DFT results

Calculations on Ti$_3$ZnN [Pm$\bar{3}$m] with r²SCAN yield an energy above hull of 23 meV/atom, a cohesive energy of 5.04 eV/atom, a states at Fermi level of 0.61 per eV per atom, an unenhanced Sommerfeld coefficient of 7.20 mJ/(mol K²) and a density of 5.43 g/cm³. With r2SCAN+rVV10, we obtain for HgSnAs$_2$ [I$\bar{4}$2d] an energy above hull of 18 meV/atom, a cohesive energy of 2.62 eV/atom, a states at Fermi level of 0.005 per eV per atom, an unenhanced Sommerfeld coefficient of 0.048 mJ/(mol K²), a density of 6.93 g/cm³ and a formation energy with spin-orbit coupling of -0.050 eV/atom. With r²SCAN, we obtain for Lu$_4$SiSe$_3$ [I4/mmm] an energy above hull of 0.0 meV/atom, a cohesive energy of 5.35 eV/atom, a states at Fermi level of 0.30 per eV per atom, an unenhanced Sommerfeld coefficient of 5.60 mJ/(mol K²) and a density of 8.93 g/cm³. Calculations on Cu$_2$GeO$_3$ [Cc] with r²SCAN yield a vibrational entropy (50 K) of 21.6 J/(mol K), a vibrational entropy (100 K) of 57.0 J/(mol K), a vibrational entropy (200 K) of 114.6 J/(mol K), a vibrational entropy (298 K) of 158.4 J/(mol K), a vibrational entropy (600 K) of 249.6 J/(mol K) and a vibrational entropy (1000 K) of 322.8 J/(mol K). With r²SCAN, we obtain for YbMo$_6$S$_8$ [R$\bar{3}$] an energy above hull of 0.0 meV/atom, a cohesive energy of 5.00 eV/atom, a states at Fermi level of 0.79 per eV per atom, an unenhanced Sommerfeld coefficient of 28.1 mJ/(mol K²), a density of 6.06 g/cm³ and a formation energy with spin-orbit coupling of -1.039 eV/atom. With PBEsol+DMFT, we obtain for B2 RuAl [Pm-3m] an electronic heat capacity coefficient γ of 4.658 mJ/(mol K²). Calculations on Y$_8$Ge$_3$Te$_4$S [R$\bar{3}$m] with r2SCAN+rVV10 yield an energy above hull of 0.0 meV/atom, a cohesive energy of 5.34 eV/atom, a states at Fermi level of 0.27 per eV per atom, an unenhanced Sommerfeld coefficient of 10.1 mJ/(mol K²), a density of 5.71 g/cm³ and a formation energy with spin-orbit coupling of -1.583 eV/atom. With r²SCAN, we obtain for Ta$_3$B$_2$As [P6$_3$/mmc] an energy above hull of 66 meV/atom, a cohesive energy of 7.26 eV/atom, a states at Fermi level of 0.19 per eV per atom, an unenhanced Sommerfeld coefficient of 2.64 mJ/(mol K²), a density of 12.82 g/cm³ and a formation energy with spin-orbit coupling of -0.742 eV/atom. With r²SCAN, we obtain for Hf6SnSb2 [P-62m] an energy above hull of 42 meV/atom, a cohesive energy of 5.61 eV/atom, a states at Fermi level of 0.29 per eV per atom, an unenhanced Sommerfeld coefficient of 6.12 mJ/(mol K²), a density of 12.03 g/cm³ and a formation energy with spin-orbit coupling of -0.446 eV/atom. Calculations on Ba2AgZn3Al4 [P-4m2] with r²SCAN yield an energy above hull of 52 meV/atom, a cohesive energy of 2.81 eV/atom, a states at Fermi level of 0.48 per eV per atom, an unenhanced Sommerfeld coefficient of 11.3 mJ/(mol K²) and a density of 5.00 g/cm³. With PBEsol+DMFT at 600 K with a fixed double counting, we obtain for ZrTi2Ge [Cmcm] a magnetic ions' share of the states at the poorer edge of the gap by DMFT, taken as 0 if there is no gap or a wide band sets it of 0.00 % and an electronic heat capacity coefficient by DMFT of 9.48 mJ/(mol K²). Calculations on HfNb$_3$CN$_3$ [P3m1] (lattice fixed to that of HfZr$_3$CN$_3$) with PBEsol+DMFT yield an electronic heat capacity coefficient γ of 7.640 mJ/(mol K²). Calculations on Mg$_3$AgZn [Pmmn] with r²SCAN yield an energy above hull of 55 meV/atom, a cohesive energy of 1.99 eV/atom, a states at Fermi level of 0.33 per eV per atom, an unenhanced Sommerfeld coefficient of 3.85 mJ/(mol K²) and a density of 4.18 g/cm³. Calculations on Ta$_6$S [P$\bar{1}$] with r²SCAN yield a vibrational entropy (50 K) of 26.6 J/(mol K), a vibrational entropy (100 K) of 87.5 J/(mol K), a vibrational entropy (200 K) of 182.7 J/(mol K), a vibrational entropy (298 K) of 246.4 J/(mol K), a vibrational entropy (600 K) of 364.7 J/(mol K) and a vibrational entropy (1000 K) of 452.9 J/(mol K). As measured, GaN (P63mc) has a heat capacity of 35.4 J/(mol K) (single crystal, 298 K, DSC) and a standard entropy of 36.5 J/(mol K) (powder, 298 K, heat-capacity calorimetry). As measured, GaN (hexagonal, P63mc) has a linear thermal expansion coefficient of 5.59 10⁻⁶/K. Calculations on GaN [Cmc21] with GGA-PBEsol yield a mean linear thermal expansion coefficient at 300 K of 3.734 10⁻⁶/K, a mean Grüneisen parameter at 300 K of 0.813, a heat capacity at constant pressure at 300 K of 35.64 J/(mol K) and an entropy at 298.15 K of 33.00 J/(mol K). With PET-OMat, harmonic, on a structure that the potential relaxed and DFT didn't, we obtain for Pt$_9$Si [Cmcm] a ratio of the lowest phonon gap's upper edge to its lower (1 if there is no gap) by a learned potential of 1.65, a zero-point energy by a learned potential of 23.8 meV per atom and a vibrational entropy at 298 K by a learned potential of 410 J/(mol K).